G0W0+BSE run on cubic BAs in F-43m finished: index of refraction at 589 nm (excitons included) = 3.373; vs measured: refractive index 3.04 (at 908 nm, Fabry-Perot interference)
HSE06 run on rhombohedral sodium azide, (112̄0) surface plane, top layer NaN₃, then NaN₃, from the bulk band edges finished: E_vac − E_VBM = 6.05 eV
HSE06 run on MoO3 in P212121 finished: theoretical Eg^dir = 3.06 eV; vs measured: MoO3 (orthorhombic alpha-MoO3, Pnma): smallest direct gap 3.2 eV (nanostructure, diffuse reflectance spectroscopy)
r2SCAN run on NiMg₃ in P4₂/mnm, No. 136 finished: elastic constant C11 = 82.8 GPa, elastic constant C12 = 42.4 GPa, elastic constant C13 = 47.5 GPa, elastic constant C33 = 62.1 GPa, elastic constant C44 = 35.5 GPa, elastic constant C66 = 27.0 GPa
r2SCAN run on zinc-blende ZnTe, Sn_{Zn} defect, substitution level 1/16 finished: a = 6.179 angstrom, mean distance between the dopant and its 4 nearest neighbours = 3.024 angstrom, ΔV/V (per-atom volumes) = 3.248 %
r2SCAN+rVV10 with HSE06 band edges run on SrIn2S4 in Fddd, Ni on In's site, site 32h at 0.09 0 0.95, in the growth that favours it most (remark: further charges may be stable) finished: formation energy at the VBM for charge state -3 = 10.03 eV
r2SCAN+rVV10 run on Sc₃AsSe₃ in I4₁32, No. 214 finished: ΔHf = -1.86 eV atom⁻¹
r2SCAN run on Er₂SiO₄Se in Pbcm, No. 57 finished: V/N = 13.6 A^3/atom
r2SCAN+rVV10 run on Sn₃SrCl₈ in Pm3̄m, No. 221 finished: energy separation ΔE to the next valence band = 0.00 eV
HSE06 run on Bi₂PtSe in R3̄m, No. 166, (112̄0) surface plane, 4.0 Å thick film finished: theoretical energy band gap = 0.00 eV
r2SCAN+SOC run on Cu₂W₃Ta in Cmmm, No. 65, uniaxial strain ∥ [010]: +3%, transverse dimensions constant finished: electronic DOS in a window of about ±0.2 eV centered on the Fermi energy = 0.701 states/eV per atom
r2SCAN run on NiScSi in Pnma, No. 62 finished: second-largest principal plasma energy ħω_p as a fraction of the largest = 0.60, fraction of incident solar radiation absorbed by a flat surface = 49 %, visible light transmission (VLT) at 10 nm film thickness = 29 %, −ε1/ε2 at 633 nm = 0.00, power reflection coefficient at 633 nm = 51 %, polarization-dependent reflectance difference (633 nm) = 7 points
r2SCAN run on GaPt₄Pd₄ in I4/mmm, No. 139 finished: V/N = 14.9 A^3/atom
r2SCAN run on RuMg₂Sc in P4mm, No. 99 finished: Ru NQCC (absolute value) = 88.6 MHz, highest ν_NQR(Ru) = 26.6 MHz
r2SCAN+D3(BJ) run on CoAsO₄ in C2/m, No. 12, (100) in-plane biaxial strain of -2.4% finished: a = 10.29 angstrom, cell length b = 2.756 angstrom, lattice constant c = 4.723 angstrom, crystallographic density Dx = 5.502 g/cm^3, mean nearest-neighbor separation = 1.830 angstrom, minimum first-shell coordination distance d_min of As = 1.790 angstrom
r2SCAN+rVV10 run on cubic BAs(111)B grown on InSe(0001) (P6₃/mmc) finished: ideal work of separation (W_sep) = 0.23 J m-2, shortest nearest-neighbor distance across the interface = 3.48 angstrom
r2SCAN run on CuPd₄Sb in C2/m, No. 12 finished: colour parameter L* = 81, CIELAB a* = 1, b* coordinate in CIELAB colour space = 5, chroma (C*ab) = 5
r2SCAN with HSE06 band edges run on ordered Mg₀.₂₅Zn₀.₇₅S in I4̄2m, No. 121, V_{Zn} defect, 4d site at (0, 0.5, 0.25), at the chemical potential limit giving the lowest defect formation energy finished: formation energy (EF = Eg/2) = 1.49 eV
r2SCAN run on ReIr2 in Cmcm finished: interband ε2 at 3 eV = 33, interband ε2 at 5 eV = 14
r2SCAN run on strontium iodate in P1̄, No. 2 finished: first-order pressure coefficient of the electronic gap = -65.2 meV/GPa, theoretical band gap volume deformation potential = 2.45 eV, theoretical volume deformation potential of the minimum direct band gap = 2.18 eV, bulk modulus B = 37.6 GPa
HSE06+SOC run on lanthanum disilicate in C2/m, No. 12, holes finished: S (600 K, doping 1e+18 cm⁻³) = 774 μV/K, S (600 K, doping 1e+19 cm⁻³) = 575 μV/K, S (600 K, doping 1e+20 cm⁻³) = 378 μV/K, S (600 K, doping 1e+21 cm⁻³) = 191 μV/K
r2SCAN run on keatite (silicon dioxide) (remark: without LO-TO splitting) finished: maximum zone-center phonon frequency (no LO-TO splitting) = 1244 1/cm; vs measured: SiO2 (rutile (stishovite), P42/mnm): highest zone-centre phonon 967 cm⁻¹ (Raman scattering)
r2SCAN run on Ti4NbC4 in I4/m finished: average frequency weighted by the Ti partial VDOS = 298 1/cm, average frequency weighted by the Nb partial VDOS = 188 1/cm, average frequency weighted by the C partial VDOS = 582 1/cm
r2SCAN run on tetragonal diplatinum silicide finished: vibrational free energy F_vib at T = 50 K = 35 meV/atom, vibrational free energy F_vib at T = 100 K = 31 meV/atom, vibrational free energy F_vib at T = 200 K = 12 meV/atom, vibrational free energy F_vib at T = 298 K = -17 meV/atom, vibrational free energy F_vib at T = 600 K = -147 meV/atom, vibrational free energy F_vib at T = 1000 K = -379 meV/atom
r2SCAN+rVV10 with HSE06 band edges run on tetragonal CdZnTe₂(112) [zincblende (110)]/B3 AlSb(110) (remark: not checked against measurements) finished: hole barrier from CdZnTe₂ into AlSb = -0.38 eV, electron barrier from AlSb into CdZnTe₂ = -0.40 eV
r2SCAN run on Ga₂Cd₂Sr in I4/mmm, No. 139 finished: interband ε2 at 3 eV = 14, interband ε2 at 5 eV = 4.3
HSE06 run on TiCaBaSe₄ in P2₁/m, No. 11 finished: theoretical energy band gap = 2.59 eV
r2SCAN run on barium monogermanide in Cmcm, No. 63 finished: % change in a per 1% change in cell volume = 0.20, per cent change in b-axis length for a unit-cell volume change of 1 per cent = 0.40, relative change in cell parameter c (%) for a relative volume change of 1% = 0.39
r2SCAN+U+rVV10 shifted to the HSE06 gap run on VTl₃Na₃Br₈ in R3̄m, No. 166 finished: energy at which direct absorption first reaches 1 per micrometre = 4.46 eV, theoretical optical absorption onset relative to Eg = 1.51 eV, energy at which direct absorption first reaches 10 per micrometre = 4.86 eV, α_direct at λ = 589 nm = 0.00 per μm, maximum theoretical PV efficiency for a 0.5-micrometer-thick absorber (direct absorption only) = 0.8 %
HSE06+BSE run on Sr2ZnWO6 in I4/m finished: binding energy Eb of the lowest-energy direct exciton = 1.254 eV, excitation energy of the lowest-lying bright excitonic state = 3.820 eV, energy at which optical absorption first reaches 10 per micrometre = 3.708 eV, power reflection coefficient at 589 nm = 13.46 %, optical constant n at 589 nm = 2.159
r2SCAN run on In3GaSn3 in P-1 finished: ΔHf = 0.07 eV atom⁻¹
r2SCAN run on Cu₃PdSr₄ in Pmm2, No. 25 finished: colour parameter L* = 80, CIELAB a* = 0.00, b* coordinate in CIELAB colour space = 12, chroma (C*ab) = 12